{"formula": "Li3PrP2", "sg": "#164", "xc": "DFT-r2SCAN", "remark": "4f levels left out", "hull distance [meV per atom]": 0.0, "calculated density [g/cm3]": 3.55}
{"formula": "Co2HAsO6", "sg": "#1", "xc": "r²SCAN+U", "hull distance [meV per atom]": 76, "calculated density [g/cm3]": 5.18}
{"formula": "Li6PS5I", "sg": "#9", "xc": "DFT-r2SCAN", "hull distance [meV per atom]": 0.0, "atomisation energy per atom [eV per atom]": 3.45, "calculated density [g/cm3]": 2.28, "ΔHf (incl. SOC) [eV per atom]": -1.228}
{"formula": "Sr2SiSe2S2", "sg": "P21/m", "xc": "r²SCAN+rVV10", "hull distance [meV per atom]": 0.0, "atomisation energy per atom [eV per atom]": 4.64, "calculated density [g/cm3]": 3.95}
{"formula": "Ti4VO8", "sg": "#1", "xc": "r²SCAN+U", "hull distance [meV per atom]": 152, "calculated density [g/cm3]": 4.12}
{"formula": "K3Ba2UTe6", "sg": "#12", "xc": "r²SCAN+rVV10", "hull distance [meV per atom]": 13, "atomisation energy per atom [eV per atom]": 3.83, "calculated density [g/cm3]": 4.80, "ΔHf (incl. SOC) [eV per atom]": -1.483}
{"formula": "FrSH", "sg": "#87", "xc": "r²SCAN+rVV10", "hull distance [meV per atom]": 0.0, "calculated density [g/cm3]": 5.30, "ΔHf (incl. SOC) [eV per atom]": -0.927}
{"formula": "Na4Au2BiSb", "sg": "Amm2", "xc": "r²SCAN+rVV10", "hull distance [meV per atom]": 2, "atomisation energy per atom [eV per atom]": 2.65, "calculated density [g/cm3]": 6.62, "ΔHf (incl. SOC) [eV per atom]": -0.447}
{"formula": "Mg10FeO11", "sg": "#2", "xc": "r²SCAN+U", "hull distance [meV per atom]": 6, "calculated density [g/cm3]": 3.82}
{"formula": "Tl3MnCl7", "sg": "#127", "xc": "r²SCAN+U+rVV10", "hull distance [meV per atom]": 103, "calculated density [g/cm3]": 5.21, "ΔHf (incl. SOC) [eV per atom]": -1.052}
{"formula": "Cs2AmO2F4", "sg": "#12", "xc": "DFT-r2SCAN", "hull distance [meV per atom]": 0.0, "atomisation energy per atom [eV per atom]": 4.29, "calculated density [g/cm3]": 5.65, "ΔHf (incl. SOC) [eV per atom]": -2.939}
{"formula": "La2EuGe2S8", "sg": "#9", "xc": "r²SCAN+rVV10", "hull distance [meV per atom]": 0.0, "atomisation energy per atom [eV per atom]": 4.94, "calculated density [g/cm3]": 4.32}
{"formula": "Cs4RbNaBi2", "sg": "#187", "xc": "r²SCAN+rVV10", "hull distance [meV per atom]": 27, "atomisation energy per atom [eV per atom]": 1.78, "calculated density [g/cm3]": 4.35, "ΔHf (incl. SOC) [eV per atom]": -0.502}
{"formula": "PrSm3S6", "sg": "P21/m", "xc": "r²SCAN+rVV10", "remark": "4f levels left out", "hull distance [meV per atom]": 26, "calculated density [g/cm3]": 5.25}
{"formula": "C8H9N3O2", "sg": "#2", "xc": "r²SCAN+rVV10", "hull distance [meV per atom]": 256, "atomisation energy per atom [eV per atom]": 4.85, "calculated density [g/cm3]": 1.56}
{"formula": "Bi2CdO6", "sg": "P321", "xc": "DFT-r2SCAN", "hull distance [meV per atom]": 37, "atomisation energy per atom [eV per atom]": 3.51, "calculated density [g/cm3]": 8.32, "ΔHf (incl. SOC) [eV per atom]": -0.883}
{"formula": "PbNiPdO4", "sg": "Imma", "xc": "r²SCAN+U", "hull distance [meV per atom]": 57, "calculated density [g/cm3]": 7.97, "ΔHf (incl. SOC) [eV per atom]": -0.943}
{"formula": "K2Os3WO12", "sg": "#8", "xc": "DFT-r2SCAN", "hull distance [meV per atom]": 27, "atomisation energy per atom [eV per atom]": 5.37, "calculated density [g/cm3]": 6.44, "ΔHf (incl. SOC) [eV per atom]": -1.586}
{"formula": "BaCaNiF7", "sg": "#14", "xc": "r²SCAN+U", "hull distance [meV per atom]": 40, "calculated density [g/cm3]": 4.42}
{"formula": "La3BiO7", "sg": "#63", "xc": "DFT-r2SCAN", "hull distance [meV per atom]": 10, "atomisation energy per atom [eV per atom]": 6.01, "calculated density [g/cm3]": 7.09, "ΔHf (incl. SOC) [eV per atom]": -2.877}
{"formula": "C6H4BrNO2", "sg": "#14", "xc": "r²SCAN+rVV10", "hull distance [meV per atom]": 286, "atomisation energy per atom [eV per atom]": 5.09, "calculated density [g/cm3]": 2.19}
{"formula": "WO2", "sg": "#225", "xc": "r²SCAN+U", "remark": "One compound that might be among its lowest competing phases, W8O21 (from the Materials Project, space group Pbam, with 116 atoms in its primitive cell), went uncalculated, so the energy above the hull may be too low", "hull distance [meV per atom]": 0.0}
{"formula": "K7Nb(SO4)6", "sg": "#148", "xc": "DFT-r2SCAN", "hull distance [meV per atom]": 0.0, "atomisation energy per atom [eV per atom]": 4.55, "calculated density [g/cm3]": 2.52}
{"formula": "Mg(N3)2·6H2O", "sg": "#69", "xc": "r²SCAN+rVV10", "hull distance [meV per atom]": 152, "atomisation energy per atom [eV per atom]": 3.82, "calculated density [g/cm3]": 1.55}
{"formula": "Tl2NpTe3", "sg": "#12", "xc": "r²SCAN+rVV10", "hull distance [meV per atom]": 38, "atomisation energy per atom [eV per atom]": 3.60, "calculated density [g/cm3]": 8.02, "ΔHf (incl. SOC) [eV per atom]": -0.696}
{"formula": "MgCdZn2Se4", "sg": "#121", "xc": "r²SCAN+rVV10", "hull distance [meV per atom]": 22, "atomisation energy per atom [eV per atom]": 3.11, "calculated density [g/cm3]": 4.90}
{"formula": "CsRb3Au2P2", "sg": "#6", "xc": "r²SCAN+rVV10", "hull distance [meV per atom]": 6, "atomisation energy per atom [eV per atom]": 2.81, "calculated density [g/cm3]": 5.63, "ΔHf (incl. SOC) [eV per atom]": -0.557}
{"formula": "TlBaIO6", "sg": "#163", "xc": "DFT-r2SCAN", "hull distance [meV per atom]": 0.0, "atomisation energy per atom [eV per atom]": 3.70, "calculated density [g/cm3]": 6.22, "ΔHf (incl. SOC) [eV per atom]": -1.186}
{"formula": "RbZrVF7", "sg": "#63", "xc": "r²SCAN+U", "hull distance [meV per atom]": 23, "calculated density [g/cm3]": 3.94}
{"formula": "InBO3", "sg": "Pnma", "xc": "DFT-r2SCAN", "hull distance [meV per atom]": 45, "atomisation energy per atom [eV per atom]": 5.67, "calculated density [g/cm3]": 5.34}
{"formula": "AcMg3Bi3", "sg": "#148", "xc": "r²SCAN+rVV10", "hull distance [meV per atom]": 0.0, "atomisation energy per atom [eV per atom]": 3.02, "calculated density [g/cm3]": 6.54, "ΔHf (incl. SOC) [eV per atom]": -0.577}
{"formula": "Am2AlH7", "sg": "#15", "xc": "DFT-r2SCAN", "hull distance [meV per atom]": 0.0, "atomisation energy per atom [eV per atom]": 2.88, "calculated density [g/cm3]": 8.07, "ΔHf (incl. SOC) [eV per atom]": -0.414}